Simulation summary

Calculations on monoclinic C$_2$H$_9$BKN (P2$_1$/c) with r2SCAN+rVV10 yield an energy above the convex hull of 138 meV/atom, a cohesive energy of 3.75 eV/atom and a density of 1.21 g/cm^3.
With PBEsol, we obtain for triclinic SrLaZnNbO$_6$ (P1) a lowest zone-centre optic mode frequency (negative when imaginary) of 48.13 cm-1, an average ε$_∞$ of 5.160 and a polarization-averaged long-wavelength refractive index of 2.272.
With PBEsol, we obtain for cubic Na$_2$LiMoF$_6$ (Fm$\bar{3}$m) (remark: doubtful) a hole effective mass (harmonic mean over directions) of 5.482 m0.
With HSE06, we obtain for YScAl2N4 (P4mm) a density of 4.619 g/cm^3, a mean NN distance of 1.984 Å, a lattice parameter along the a axis of 3.202 Å, a cell parameter along the c axis of 8.548 Å and a mean distance d$_{avg}$ of the 6 nearest atoms from the Al site of 2.162 Å.
Calculations on monoclinic Na$_3$UGe$_2$Se$_6$ (C2/m) with r2SCAN+rVV10 shifted to the HSE06 gap yield a n(0) of 2.93, an ε$_∞$ of 8.57, an index of refraction at 589 nm of 3.35, a birefringence Δn at long wavelengths of 0.471, a birefringence value (Δn) at λ = 589 nm of 0.710 and an E$_{onset}$ (direct absorption, α = 1/μm) of 1.64 eV.
Calculations on trigonal La$_2$Au$_4$ZnSn (P$\bar{3}$m1) with r2SCAN yield a real part ε$_1$ of the complex permittivity for 633 nm light of -2.7 and an imaginary part of the dielectric constant at a wavelength of 633 nm of 14.
With r2SCAN+rVV10, we obtain for the (10$\bar{1}$4) rhombohedral HgCdTe$_2$ surface (R3m) (outermost layer half a plane of HgCd, subsurface 2 Te) an average surface energy of the two slab faces of 0.34 J m⁻² and a mean tensile surface stress averaged over in-plane directions of 0.2 N/m.
With r2SCAN, we obtain for hexagonal TiAl$_3$C$_3$ (P6$_3$/mmc) (wavelength: 633, thickness: 10) a reflectance contrast between polarisations at 633 nm of 0 points.
With r2SCAN, we obtain for tetragonal Ni$_2$PdCu$_9$ (P4/mmm) an unscreened Drude plasma energy of 6.21 eV, a plasmonic FOM (−Re ε/Im ε) at 633 nm of 0.51, a solar absorptance of an opaque sample of 32 %, a fraction of daylight transmitted by a 10-nm-thick film of 25 %, a spectral extent of optical hyperbolicity of 0.00 eV and an average interband contribution to Im(ε) in the 800–2500 nm range of 31.
Calculations on tetragonal LaAuGa$_2$Al$_4$ (P4/mmm) with MACE-MPA-0 (machine-learned potential) yield a Voigt–Reuss–Hill shear modulus of 45.62 GPa, a VRH-averaged elastic modulus E of 116.9 GPa, a C$_{11}$ of 142.7 GPa, a C$_{12}$ of 46.31 GPa, a C$_{13}$ of 73.32 GPa and a C$_{33}$ of 135.1 GPa.
Calculations on the Al$_{0.0625}$Ga$_{0.9375}$As$_{0.3125}$P$_{0.6875}$/aluminum phosphide heterojunction (substrate: GaP(001)) with HSE06 with spin–orbit coupling yield a conduction band offset ΔE$_c$ (positive if lower in Al$_{0.0625}$Ga$_{0.9375}$As$_{0.3125}$P$_{0.6875}$) of -0.570 eV, a valence band offset ΔE$_v$ (positive if lower in AlP) of 0.830 eV, a calculated E$_g$(Al$_{0.0625}$Ga$_{0.9375}$As$_{0.3125}$P$_{0.6875}$) of 1.945 eV and a calculated E$_g$(AlP) of 2.204 eV.
Calculations on triclinic C$_{14}$H$_{12}$Cl$_6$Si$_2$ (P$\bar{1}$) (ε$_{biax}$ = +1.5% in the (001) plane, all other strains zero) with r2SCAN+D3(BJ) (remark: doubtful) yield a CBM effective mass of 2.84 m0.
With r2SCAN, we obtain for Mo4Rh3Pt2 (C2/m) a molybdenum 4d density of states at the Fermi energy per eV per molybdenum atom of 0.85, a rhodium 4d density of states at the Fermi energy per eV per rhodium atom of 0.56 and a platinum 5d density of states at the Fermi energy per eV per platinum atom of 0.35.
Calculations on a chemically disordered alloy of MnIr$_{1-x}$Rh$_x$ (x = 0.25) (P4/mmm) with r2SCAN yield a ΔE$_f$ of -0.5 eV/atom.
Calculations on Sn2Ge3S2Se3 (R3m) with LDA (remark: doubtful: it relaxed to a cell whose proportions differ from the given one's by over 8%) yield a calculated band gap of 0.1 eV.
With r2SCAN, we obtain for MnAgGa2 (P4/mmm) a log-log slope of magnetic moment versus volume of 0.76 and a B of 87.0 GPa.
With r2SCAN, we obtain for trigonal Na$_3$H$_2$Cl (P$\bar{3}$m1) a calculated minimum direct energy gap of 4.77 eV.
With r2SCAN, we obtain for tetragonal BaAuGe$_3$ (I4mm) an a-axis resistivity at 300 K of 15 μΩ·cm and a ρ (I ∥ c) at 300 K of 76 μΩ·cm.
With HSE06, we obtain for rhombohedral NiMnI$_4$ (R$\bar{3}$m) a calculated minimum direct energy gap of 2.40 eV and a calculated E$_g$ (with SOC) of 1.92 eV.
With r2SCAN+rVV10, we obtain for rhombohedral ZrTe$_2$ (R$\bar{3}$m) a zirconium 4d density of states at the Fermi energy per eV per zirconium atom of 0.33, a tellurium 5s density of states at the Fermi energy per eV per tellurium atom of 0.003 and a tellurium 5p density of states at the Fermi energy per eV per tellurium atom of 0.11.
Calculations on rhombohedral Sc$_8$CN$_3$ (R$\bar{3}$m) with r2SCAN yield an a-axis plasma energy of 3.9 eV and an ω$_p$ (E ∥ c) of 1.8 eV.
With r2SCAN, we obtain for cubic Ca$_3$Pd$_4$Ga$_4$ (I$\bar{4}$3m) an Im ε$_{inter}$ at ħω = 3 eV of 7.6 and an Im ε$_{inter}$ at ħω = 5 eV of 5.1.
Calculations on L1₂-ordered Pd$_3$Ag ((001) in-plane biaxial strain of -0.75%) with r2SCAN yield a lowest zone-centre optic mode frequency (negative when imaginary) of 136.4 cm-1.
With r2SCAN shifted to the HSE06 gap, we obtain for CsLiGd2O4 (Cmcm) a refractive index at 589 nm for light polarized along a of 1.98, a n$_b$(589 nm) of 1.95 and an index of refraction for c-polarized light (589 nm) of 1.96.
Calculations on orthorhombic TaSn$_2$ (Fddd) with r2SCAN (remark: metallic, and in good metals electrons carry most of the heat) yield a PBEsol Wiedemann-Franz electronic thermal conductivity κ$_{el}$ at 300 K of 14 W m⁻¹ K⁻¹, a ratio of bulk to shear moduli (K/G) of 2.11, a longitudinal wave speed c$_L$ of 4.19 km s⁻¹, a shear wave velocity of 2.26 km s⁻¹, a Debye-averaged speed of sound of 2.52 km s⁻¹, a Debye temperature θ$_D$ of 267 K and a minimum lattice thermal conductivity κ$_{min}$ of 0.61 W m⁻¹ K⁻¹.
With r2SCAN+rVV10, we obtain for Na3Dy2YTe6 (C2/m) an electron effective mass along [010] of 0.40 m0, an electron effective mass along [100] of 0.40 m0 and an out-of-plane (⊥ ab) electron effective mass m* of 0.63 m0.
With r2SCAN, we obtain for cubic Y$_4$AsSe$_3$ (Pm$\bar{3}$m) a ΔE$_f$ of -2.0 eV/atom.
With r2SCAN, we obtain for NaAlSe2 (I4/mcm) a vibrational Helmholtz energy A$_{vib}$ at 50 K of 31 meV/atom, a vibrational Helmholtz energy A$_{vib}$ at 100 K of 26 meV/atom, a vibrational Helmholtz energy A$_{vib}$ at 200 K of 4 meV/atom, a vibrational Helmholtz energy A$_{vib}$ at 298 K of -29 meV/atom, a vibrational Helmholtz energy A$_{vib}$ at 600 K of -172 meV/atom and a vibrational Helmholtz energy A$_{vib}$ at 1000 K of -420 meV/atom.
With r2SCAN+rVV10, we obtain for orthorhombic Ba$_2$SnSbTe$_5$ (Cmc2$_1$) an electronic density of states N(E$_F$) with SO coupling of 0.25 per eV per atom.
In the lab, unstrained PtCoO2 (delafossite, R-3m) shows a = 2.823, c = 17.808 Å (hexagonal setting, powder XRD). Calculations on rhombohedral PtCoO$_2$ (R$\bar{3}$m) (-3% uniaxial strain parallel to [1$\bar{1}$00]) with r2SCAN yield a lattice parameter along the a axis of 2.767 Å, a cell parameter along the c axis of 17.87 Å, a density of 11.77 g/cm^3, a mean NN distance of 1.907 Å, a minimum first-shell distance around Co of 1.876 Å and a first-shell Co bond distance (max.) of 1.894 Å.
Calculations on orthorhombic Y$_3$TiN$_4$ (Cmmm) with PBEsol yield a Debye temperature from elastic constants of 681.6 K.
Calculations on orthorhombic Mg$_8$RhAg$_2$ (Immm) with r2SCAN yield a mean Bader atomic volume of magnesium of 7.8 Å3, a mean Bader atomic volume of rhodium of 56.9 Å3 and a mean Bader atomic volume of silver of 45.9 Å3.